Reported measurements

PrH2 (fluorite, Fm-3m, 12 atoms per cell, 298 K) by measurement -> conventional cell volume 167.3 Å³
Rb3TlCl6 (P21/c, Z = 4, diffraction) by measurement -> conventional cell volume 1254 Å³